1. SbSeI (antimony selenide iodide) (P3m1, trigonal): r2SCAN with spin-orbit coupling spin splitting at the top of the valence band with the r2SCAN meta-GGA 85 meV, CBM spin splitting (r2SCAN) 424 meV, r²SCAN conduction-band-edge Rashba constant 2.82 eV Å, fraction of the CBM spin texture along a single axis (r2SCAN) 50 %, overall single-axis fraction of the CBM spin texture (r2SCAN) 50 %
2. UB2O6 (Cm): r2SCAN+rVV10 formation enthalpy -2.88 eV per atom [experiment: UB2O6 (C2/c): formation enthalpy -2543 kJ/mol (298.15 K, reaction calorimetry)]
3. PbBe2P2 (P-3m1): PBEsol mean atomic volume 16.7 Å³/atom
4. ThIrGe3 (I4mm, tetragonal): r2SCAN net magnetization 0.00 μ_B/atom
5. Li2PtS3 (P-31m): r2SCAN+rVV10 calculated minimum direct energy gap 1.31 eV
6. CaNi(CN)2 (R3m, rhombohedral): r2SCAN+rVV10 formation enthalpy -0.22 eV per atom
7. Ga2TeSe (R3m), sheet, 2 layers: PBE+D3(BJ) cleavage energy 0.33 J m-2
8. CsKS (Pnma, orthorhombic): PBEsol density 3.35 g/cm³
9. rock-salt silver monobromide (Fm-3m, cubic): r2SCAN a-axis length 5.784 Å, density 6.446 g/cm³, average nearest-neighbor distance 2.892 Å, Ag–neighbour distance averaged over the 6 closest atoms 2.892 Å [experiment: a = 5.77 Å (fcc), density 6.47 g/cm³ (face centered cubic)]
10. W (wolfram) (P6/mmm, hexagonal): AM05 N(E) within ~0.2 eV of E_F 1.278 states/eV per atom, mean Fermi velocity ⟨v_F⟩ 3.771 10⁵ m/s
11. Ga4Te2SeS (P3m1, trigonal), neutral Te vacancy (site 1 of 2), 32-atom cell, from the pure elements: PET-OMat-S+D3(BJ) (machine-learned potential) energy of formation 2.02 eV
12. LiBi (Pnma, orthorhombic): r2SCAN+rVV10 mean atomic volume 24.0 Å³/atom
13. YPd2In (Fm-3m, cubic): r2SCAN mean atomic volume 19.2 Å³/atom
14. Tl2AcInTe4 (I-42m, tetragonal): r2SCAN+rVV10 rigidity modulus 9 GPa, Young's modulus of elasticity 25 GPa
15. Ru2Os10B15 (Cmcm): r2SCAN density 14.16 g/cm³, energy relative to competing phases -1 meV atom⁻¹, E_coh per atom 7.20 eV per atom, total density of states (TDOS) at E_F 0.19 per eV per atom
16. Ni2In-type dimagnesium germanide, wavelength: 633, thickness: 10: PBEsol smallest eigenvalue of the plasma frequency tensor 5.19 eV, reflectance R at λ = 633 nm 70 %, negative of the ratio of the real to the imaginary part of the permittivity at 633 nm 0.35, CIELAB L* 86, a* 3, CIE b* -2